With DFT (r2SCAN), we obtain for Al1 Ga2 Sr1 Zn1 [I-4m2, #119] an elastic stiffness constant C11 of 125 GPa, an elastic stiffness constant C12 of 22.1 GPa, an elastic stiffness constant C13 of 34.2 GPa, an elastic stiffness constant C33 of 130 GPa, an elastic stiffness constant C44 of 58.6 GPa and an elastic stiffness constant C66 of 40.5 GPa. With DFT (r2SCAN), we obtain for In9 Zr2 [P-3m1, #164] a resistivity × MFP, worst axis of 19.3 ×10⁻¹⁶ Ω m². Calculations on inverse Heusler Mn2RhGa [F-43m, #216] with DFT (r2SCAN) yield a number of 4p electrons per gallium atom in filled states of 2.7 and a centroid of the occupied Ga 4p PDOS (EF = 0) of -3.66 eV. Calculations on O8 Te2 Tl2 U1 [P-1, #2] with DFT (r2SCAN) yield a cell volume per atom of 19 Å^3/atom. Measurements on O8 Te2 Tl2 U1 (P-1) find a volume of 18.12 Å³/atom (diffraction).